{"compound": "Pa₂ZnAl₃", "space_group": "P6₃/mmc", "method": "DFT (r2SCAN)", "Al 3p PDOS per atom integrated over occupied states": 2.0, "aluminum 3p band centre (filled states only, Fermi level at zero) [eV]": -3.15}
{"compound": "Na₂BiAtO₆", "space_group": "P2₁/c", "method": "r2SCAN shifted to the HSE06 gap + spin-orbit coupling", "theoretical absorption edge offset above Eg [eV]": 0.76, "photon energy hν at the 10 per micron onset of direct absorption [eV]": 1.78, "direct-transition absorption coefficient α(589 nm) [per μm]": 44, "maximum theoretical PV efficiency for a 0.5-micrometer-thick absorber (direct absorption only) [%]": 12.2}
{"compound": "La₆RuZn₂", "space_group": "Amm2", "method": "DFT (r2SCAN)", "free-carrier plasma frequency [eV]": 1.97, "square root of the mean-square Fermi velocity [×10⁵ m/s]": 2.02, "figure of merit ρ0λ [×10⁻¹⁶ Ω m²]": 28.1, "plasma frequency along the direction where it is lowest [eV]": 1.39, "largest principal plasma frequency [eV]": 2.57, "resistivity × MFP along the best axis [×10⁻¹⁶ Ω m²]": 17.7}
{"compound": "Sr₂PtH₆", "space_group": "Cmce", "system": "300 K", "method": "DFT (r2SCAN)", "percentage ratio of third-order to harmonic forces under classical thermal sampling": 22}
{"compound": "Mg₃In₇", "space_group": "C2/m", "method": "DFT (r2SCAN)", "elastic constant C46 [GPa]": 0.1}
{"compound": "bloedite-type Na₂Fe(SO₄)₂·4H₂O", "method": "hybrid DFT (HSE06)", "maximum magnitude of the atomic-sphere moment μ(Fe) [μB]": 3.51}
{"compound": "NbMn2", "space_group": "P63/mmc", "method": "HSE06+D3", "spin moment per Nb atom [μB]": 0.15, "spin moment per Mn atom [μB]": 3.82}
{"compound": "Nb4CoRu3Al2", "space_group": "C2", "method": "optB88-vdW", "density of states N(E) averaged over approximately EF ± 0.4 eV [states/eV per atom]": 0.903}
{"compound": "CuCd₂GaTe₄", "space_group": "I4̄2m", "system": "Al_Cd defect, sublattice concentration 1/8", "method": "DFT (PBEsol)", "ΔE_sub [eV]": 0.57}
{"compound": "CaBiInCl6", "space_group": "P-31c", "method": "r2SCAN+rVV10", "energy above hull (E_hull) [meV per atom]": 84, "cohesive energy Ec [eV per atom]": 3.38, "theoretical density [g/cm^3]": 3.37, "formation energy with SOC [eV per atom]": -1.633}
{"compound": "amorphous aluminum lanthanum oxide (La/(Al+La) = 0.05)", "method": "r2SCAN+rVV10", "remark": "a learned potential made the glass", "density (d) [g/cm^3]": 3.397, "Young's modulus [GPa]": 145.207, "average cation coordination": 4.775, "average bond length d_avg [Å]": 1.870, "formation energy per atom (E_form) [eV per atom]": -3.251}
{"compound": "MoNi₃Pt₄", "space_group": "I4/mmm", "method": "DFT (r2SCAN)", "DOS(EF) (with SOC) [per eV per atom]": 1.07}
{"compound": "Ti₂Co₃Ge", "space_group": "P6₃/mmc", "system": "As_Ge defect, sublattice concentration 1/6", "method": "DFT (r2SCAN)", "density of states N(E) averaged over approximately EF ± 0.4 eV [states/eV per atom]": 1.020}
{"compound": "Au₆CdBi", "space_group": "Pmm2", "method": "DFT (PBEsol)", "mean atomic volume [Å³/atom]": 18.7}
{"compound": "Sr₆PdAu₃", "space_group": "P2₁/m", "method": "DFT (r2SCAN)", "DOS(EF) (with SOC) [per eV per atom]": 0.67}
{"compound": "wurtzite-derived zinc titanium nitride", "method": "DFT (r2SCAN)", "percent expansion of the a axis for 1% volume expansion": 0.29, "per cent change in b-axis length for a unit-cell volume change of 1 per cent": 0.30, "Δc/c (%) per 1% ΔV/V": 0.40}
{"compound": "C₃H₄KN₇O(101̄) surface", "space_group": "P2₁", "system": "outermost layer K (out of KH), subsurface O, H (out of KH) and HN₂, from the bulk band edges", "method": "r2SCAN+rVV10", "conduction band minimum below the vacuum level [eV]": 1.03}
{"compound": "Sc2NiIn8", "space_group": "P4/mmm", "method": "PBEsol+DMFT", "largest paramagnetic-state d-shell local moment at long times [μB]": 0.037, "maximum short-time (τ = 0) d-shell moment [μB]": 0.954, "quasi-particle mass in units of the bare band mass": 1.038}
{"compound": "Pd₂RhSi", "space_group": "Fmmm", "method": "DFT (r2SCAN)", "4d-projected local density of states at the Fermi level per eV per palladium atom": 0.41, "4d-projected local density of states at the Fermi level per eV per rhodium atom": 1.08, "3p-projected local density of states at the Fermi level per eV per silicon atom": 0.18}
{"compound": "SiAs₄Se₈", "space_group": "F4̄3m", "system": "Se_As defect, under the most favorable growth conditions for the defect", "method": "r2SCAN+rVV10 with HSE06 band edges", "E_f(q = +1, EF = E_VBM) [eV]": 0.47, "E_f(q = 0, EF = E_VBM) [eV]": 1.07, "E_f(q = -1, EF = E_VBM) [eV]": 1.86}
{"compound": "Ag₈Al", "space_group": "I4/mmm", "method": "DFT (PBEsol)", "formation enthalpy [eV per atom]": -0.05}
{"compound": "CaMgInZn₃", "space_group": "I4/mmm", "method": "DFT (r2SCAN)", "highest Γ-point phonon frequency of the simulation cell [1/cm]": 215.1}
{"compound": "Cd₄TeSe₂S", "space_group": "I4̄2m", "system": "F_Te defect, under the most favorable growth conditions for the defect", "method": "r2SCAN+rVV10 with HSE06 band edges", "remark": "further charges may be stable", "formation energy (EF = Eg/2) [eV]": 0.83}
{"compound": "Sr₂FeN₂", "space_group": "P1̄", "method": "DFT (r2SCAN)", "hole effective density of states (Nv) at 300 K [per cm³]": 2.4e+20, "ΔE to next VB (same spin) [eV]": 0.01, "energy offset to the valence-band maximum of the other spin channel [eV]": 0.04}
{"compound": "NiAs-type IrSn", "space_group": "P63/mmc", "method": "the RPA on formation and cohesion (on r2SCAN's orbitals)", "E_coh (RPA) [eV per atom]": 5.58}
{"compound": "Cu₂CrS₄", "space_group": "I4̄2m", "system": "8 GPa", "method": "r2SCAN+rVV10", "lowest zone-centre optic mode frequency (negative when imaginary) [1/cm]": 100.4}
{"compound": "HfPtIn", "space_group": "P-62m", "method": "DFT (r2SCAN)", "remark": "metallic, and in good metals electrons carry most of the heat", "bulk modulus divided by modulus of rigidity": 2.31, "P-wave velocity VP [km s⁻¹]": 4.25, "transverse elastic wave velocity vt [km s⁻¹]": 2.22, "average sound velocity [km s⁻¹]": 2.49, "θD [K]": 277, "minimum lattice thermal conductivity κ_min [W/mK]": 0.67}
{"compound": "MgZnTe₂", "space_group": "R3m", "method": "PBEsol on HSE06 bands + spin-orbit coupling", "directionally averaged electron mobility at 300 K [cm²/(V s)]": 674.8, "electron mobility perpendicular to the c axis at 300 K [cm²/(V s)]": 733.2, "c-axis component of the electron mobility tensor at 300 K [cm²/(V s)]": 557.9, "hole mobility at 300 K averaged over x, y and z [cm²/(V s)]": 65.48, "300 K ab-plane hole mobility μh [cm²/(V s)]": 76.59, "μh,c (300 K) [cm²/(V s)]": 43.24}
{"compound": "MgSnTe₂", "space_group": "R3̄m", "method": "DFT (PBEsol)", "elastic stiffness c33 [GPa]": 70.06, "elastic stiffness c44 [GPa]": 32.56, "Poisson's ratio (Voigt–Reuss–Hill average)": 0.281, "polycrystalline longitudinal sound velocity [km s⁻¹]": 3.740, "shear sound speed (polycrystalline) [km s⁻¹]": 2.065, "Debye temperature (elastic) [K]": 223.8}
{"compound": "orthorhombic YF₃(010)/rhombohedral RbLaO₂(101̄4) heterojunction", "method": "r2SCAN+rVV10 with HSE06 band edges", "VBO (YF₃ − RbLaO₂) [eV]": -3.77, "CBO (YF₃ − RbLaO₂) [eV]": 1.80}
{"compound": "SrSi(AsO4)2", "space_group": "C2/m", "method": "DFT (r2SCAN)", "energy above hull (E_hull) [meV per atom]": 71, "cohesive energy Ec [eV per atom]": 5.05, "theoretical density [g/cm^3]": 4.34}
{"compound": "gallium(II) sulfide", "space_group": "I4/mcm", "method": "MACE-MPA-0 (machine-learned potential)", "mean atomic volume [Å³/atom]": 21.6, "measured": "GaS (P63/mmc): volume 21.57 Å³/atom (diffraction)"}